Computed values

When thio-LISICON Li4GeS4 is calculated with HSE06+D3, the lattice constant a is 13.733 Å, the b lattice parameter is 7.558 Å and the unit-cell parameter c is 6.002 Å. When Li4GeS4 (Pnma) is measured, a = 14.034, b = 7.755, c = 6.15 Å (diffraction, on the paper's own axes).

We ran PBEsol on Ni3Au (space group I4/mmm) and found that its magnetic moment per atom is 0.40 μB/atom. As measured, Ni0.75Au0.25 (alloy, Fm-3m) has a saturation moment per atom of 0.32 μB (quenched solid solution, from saturation magnetisation extrapolated to 0 K).